Computed values

formula & space group & theory & result & expt. \\
\hline
kagome Fe3Sn2 & - & r2SCAN + SOC & magnetic anisotropy constant -0.69 MJ/m³; magnetic anisotropy energy -0.12 meV per magnetic atom; spin magnetisation 1.04 T & net moment 1.18 μB/atom (roughly, at 5 K) \\
hexagonal Cr2NRh & P-6m2, hexagonal & r2SCAN + SOC & magnetic anisotropy constant 0.58 MJ/m³; magnetic anisotropy energy 0.081 meV per magnetic atom & - \\
tetragonal La4Mn3RuSi4 & P-4m2, tetragonal & r2SCAN + SOC & magnetic anisotropy constant 0.65 MJ/m³; magnetic anisotropy energy 0.35 meV per magnetic atom; spin magnetisation 0.09 T & - \\
AgMnRhCl6 & P-31c & r2SCAN + SOC & magnetic anisotropy constant -0.024 MJ/m³; magnetic anisotropy energy -0.030 meV per magnetic atom & - \\